Calculated properties

Within r2SCAN meta-GGA, pyrite-type PdSe2 (remark: without LO-TO splitting) is found to have a maximum zone-center phonon frequency (no LO-TO splitting) of 229 1/cm. Experimentally, PdSe2 (orthorhombic puckered pentagonal layered, Pbca) has a highest zone-centre phonon of 271.5 cm⁻¹ (300 K, Raman).

HfCo6Ge6 (P6/mmm) was studied in r2SCAN meta-GGA, where its calculated E_g^SOC equals 0.00 eV.

Within r2SCAN meta-GGA, CaGaGe3 (P21/m) is found to have a R(450 nm) of 49 %, a R(550 nm) of 47 %, a R(633 nm) of 46 % and a R(650 nm) of 46 %.

V2Pd5Pt (Pbam) was studied in r2SCAN meta-GGA, where its DOS at the Fermi level (SOC included) equals 0.72 per eV per atom.

RbSr2BiO5 (Immm) was studied in r2SCAN shifted to the HSE06 gap, where its zero-frequency electronic refractive index equals 1.91, its electronic dielectric constant equals 3.63, its refractive index n (λ = 589 nm) equals 1.96, its Δn (long-wavelength limit) equals 0.075, its birefringence at 589 nm equals 0.082 and its Abbe number equals 19.

ordered Cd0.25Zn0.75Se0.5Te0.5 (P3m1) was studied in DFT (PBEsol), where its lowest Γ-point phonon frequency excluding acoustic modes (imaginary reported as negative) equals 27.28 1/cm, its orientation-averaged phonon thermal conductivity at room temperature equals 4.155 W/mK, its κ_lat ⊥ c at room temperature equals 4.686 W/mK, its lattice thermal conductivity κ_L along c at room temperature equals 3.093 W/mK and its mean phonon thermal conductivity κ_ph at room temperature, excluding phonon-isotope scattering equals 4.258 W/mK.

LaCuSn (P63/mmc) was studied in r2SCAN meta-GGA (remark: metallic, and in good metals electrons carry most of the heat), where its electronic thermal conductivity κ_e at room temperature estimated using the Wiedemann-Franz law equals 22 W/mK, its B/G equals 1.64, its longitudinal sound velocity v_L equals 4.27 km s⁻¹, its shear sound velocity equals 2.48 km s⁻¹, its mean sound velocity v_m equals 2.75 km s⁻¹, its Debye temperature θ_D equals 279 K and its theoretical minimum κ_L equals 0.60 W/mK.

CaCu3Ni4V16O48 (C2) was studied in HSE06 hybrid DFT, where its calculated electronic band gap equals 3.45 eV.

An iron–silicon defect pair (Fe_Ga–Si_Ga) in wurtzite GaN (P63mc) was studied in HSE06 hybrid DFT, where its net spin magnetic moment m_s at defect charge +1 equals 5 μ_B and its net spin magnetic moment m_s at defect charge 0 equals 4 μ_B.

ScCrO4 (C2221) was studied in r2SCAN+U, where its electron effective mass m_e* along the a direction equals 1.9 m0, its m_e* along c equals 2.0 m0 and its effective electron mass in the b direction equals 6.2 m0.

Within r2SCAN meta-GGA, YPdSn2 (P4/nmm) is found to have a tin 5p occupation number per atom of 2.7 and a centre of gravity of the occupied Sn 5p states with respect to the Fermi energy of -2.52 eV.

KLiZrO3 (Cmcm) was studied in r2SCAN shifted to the HSE06 gap, where its direct optical absorption onset E_onset at 1 μm⁻¹ equals 5.59 eV, its calculated E_onset − E_g equals 0.32 eV, its direct optical absorption onset E_onset at 10 μm⁻¹ equals 6.09 eV, its direct contribution to the absorption coefficient at 589 nm equals 0.00 per μm and its ideal solar cell efficiency for a 0.5 μm thick absorber with direct absorption only equals 0.0 %.

Within TPSS, ordered Al1.5Ga0.5Ge2O7 (P1) is found to have an average electron effective mass of 0.37 m0.

YNi2AsN (Cmcm) was studied in r2SCAN meta-GGA, where its ⟨V_Bader⟩(Y) equals 13.4 Å^3, its ⟨V_Bader⟩(Ni) equals 11.8 Å^3, its ⟨V_Bader⟩(As) equals 17.6 Å^3 and its ⟨V_Bader⟩(N) equals 12.6 Å^3.

CoHf3S6 (R-3) was studied in r2SCAN meta-GGA, where its electronic DOS at the Fermi energy equals 0.31 per eV per atom.

Sr2Ag5In5 (Pmmm) was studied in r2SCAN meta-GGA, where its unscreened Drude plasma energy equals 5.53 eV, its lowest principal unscreened plasma frequency equals 4.95 eV, its lowest plasmon frequency equals 10.10 eV, its −Re(ε)/Im(ε) at a wavelength of 633 nm equals 0.41, its solar absorptance of an opaque sample equals 31 % and its daylight transmission at 10 nm thickness equals 26 %.

Within r2SCAN+rVV10, GeTe2 (I-42d) is found to have a mean vibrational wavenumber of the Ge sublattice of 178 1/cm and a mean vibrational wavenumber of the Te sublattice of 92 1/cm.

Ta2RhSe6 (C2/m) was studied in r2SCAN+rVV10, where its ⟨q_Bader⟩(Rh) equals 0.11 e, its ⟨q_Bader⟩(Ta) equals 1.79 e and its ⟨q_Bader⟩(Se) equals -0.62 e.

Within HSE06+SOC, ordered Ga0.875Al0.125Sb (F-43m) is found to have a σ/τ (undoped, 600 K) of 0.0019 ×10¹⁸ per Ω m s and a σ/τ (undoped, 900 K) of 0.048 ×10¹⁸ per Ω m s.

TiFe3Rh4 (P4/mmm) was studied in r2SCAN meta-GGA, where its real part ε_1 of the complex permittivity for 633 nm light equals 17 and its imaginary permittivity ε″ at 633 nm equals 39.

trigonal Si3N4(10-10) with a Ga2Se3(010) overlayer was studied in r2SCAN+rVV10 with HSE06 band edges, where its VBM of Ga2Se3 relative to Si3N4 equals 1.85 eV and its CBM of Ga2Se3 relative to Si3N4 equals -2.23 eV.

Within r2SCAN+SOC, electrons in AlTe (P63/mmc) (remark: The undoped crystal's own electrons and holes change the coefficient by 10 μV/K or more up to 10¹⁸ per cm³ at 900 K, and the second set's often at heavier doping and lower temperature too. Those values hang on the gap, and on giving electrons and holes the same relaxation time. r2SCAN usually makes a gap too narrow. HSE06 gives these bands a gap of 1.38 eV) is found to have a Seebeck coefficient α for a doping density of 1e+18/cm³ at 900 K of -661 uV/K, a Seebeck coefficient α for a doping density of 1e+19/cm³ at 900 K of -490 uV/K, a Seebeck coefficient α for a doping density of 1e+20/cm³ at 900 K of -295 uV/K and a Seebeck coefficient α for a doping density of 1e+21/cm³ at 900 K of -116 uV/K.

Ca3Ir2Zn3 (Cmcm) was studied in r2SCAN meta-GGA, where its ⟨q_Bader⟩(Ca) equals 1.36 e, its ⟨q_Bader⟩(Ir) equals -1.70 e and its ⟨q_Bader⟩(Zn) equals -0.23 e.

ordered BaZn2In1.5Al0.5 (P-4m2) was studied in r2SCAN meta-GGA, where its size of the Al NMR quadrupolar coupling C_Q equals 6.08 MHz and its highest NQR transition frequency for Al equals 1.82 MHz.

SrAg2Al (R-3m) was studied in r2SCAN meta-GGA, where its plasma energy equals 5.95 eV, its rms Fermi velocity ⟨v_F²⟩^(1/2) equals 8.50 ×10⁵ m/s, its ρ·λ equals 12.8 ×10⁻¹⁶ Ω m², its minimum plasma frequency equals 3.01 eV, its maximum plasma energy ħω_p equals 6.97 eV and its ρλ along the most favorable axis equals 9.72 ×10⁻¹⁶ Ω m².

Sr5SiSb2 (Pnma) was studied in r2SCAN+rVV10, where its splitting of the top two valence bands equals 0.00 eV.

Sc2ZrGa9 (P4/mmm) was studied in r2SCAN meta-GGA, where its lattice constant a equals 4.085 angstrom and its length of lattice vector c equals 12.22 angstrom.

Within r2SCAN meta-GGA, Y2Pt (C2/m) is found to have an yttrium 4d occupation number per atom of 2.0, a centre of gravity of the occupied Y 4d states with respect to the Fermi energy of -1.91 eV and a platinum 5d occupation number per atom of 9.0.

Within r2SCAN meta-GGA, the 193Ir Mössbauer effect in TiIrPtZn (F-43m) is found to have an Ir IS vs. Ir metal of 0.38 mm/s and an Ir quadrupole splitting of 0.00 mm/s.

Within r2SCAN meta-GGA, CrRuIr6 (P4/mmm) is found to have a (ρλ)_max (worst transport axis) of 7.55 ×10⁻¹⁶ Ω m².

Au(111) bonded to Sn-terminated CaSnO3(010) was studied in r2SCAN+rVV10 (remark: this method failed a lab check: a work of adhesion's change between two substrates), where its ideal work of separation equals 1.17 J m⁻², its work of adhesion (limited to the metal's work of cohesion) equals 1.17 J m⁻² and its wetting angle θ equals 92 °.

Within r2SCAN meta-GGA, Li2Ba3V2O7Cl4 (C2/m) is found to have a mean atomic volume of 18.6 Å^3/atom. In experiments on it, the volume is 18.55 Å³/atom (293 K, diffraction).